DFT results

BiLu<sub>2</sub>O<sub>6</sub>Sb [R3, No. 146], under biaxial strain of -1% in the (0001) plane by HSE06+BSE => refractive index at 589 nm including excitonic effects 2.438
GaScO3 [R3c] by G0W0+BSE => refractive index at 589 nm including excitonic effects 2.132
MgBeZn4S6 [Cm], +1% uniaxial strain along [100] by G0W0+BSE => refractive index at 589 nm including excitonic effects 2.410
Al<sub>2</sub>InO<sub>6</sub>Sc [P-3m1, No. 164], pressure: 4 GPa by HSE06+BSE => refractive index at 589 nm including excitonic effects 1.987
germanium carbide (GeC) [P4<sub>2</sub>/mnm, No. 136], in the unit cell of SiC by HSE06+BSE => refractive index at 589 nm including excitonic effects 2.735
alpha-calcium difluoride by G0W0+BSE => refractive index at 589 nm including excitonic effects 1.518; vs measured: refractive index = 1.434 (at 589 nm)